[r2SCAN meta-GGA] CrNi2 (space group I4/mmm): volume = 11.2 Å³ per atom
[rVV10] C6H8N8Se8 (space group C2/m), pressure: 3 GPa: volume = 12.6 Å³ per atom
[GGA-PBEsol] chalcopyrite CuGaSe2 (space group I-42d): volume = 21.7 Å³ per atom [experiment: volume 21.76 Å³/atom (293 K, diffraction)]
[PBEsol+D3(BJ)] Cs2As3 (space group Fmmm): volume = 35.8 Å³ per atom
[r2SCAN meta-GGA] LaRu2Zn2C (space group P4/mmm): volume = 15.8 Å³ per atom
[r2SCAN+D3(BJ)] RuO4 (space group C2/c), +2% biaxial strain in the (001) plane: volume = 15.0 Å³ per atom
[r2SCAN+rVV10] Tl3MnSe4 (space group I-43m): volume = 28.1 Å³ per atom
[HSE06 hybrid DFT] Ga2N (space group I41/amd): volume = 12.9 Å³ per atom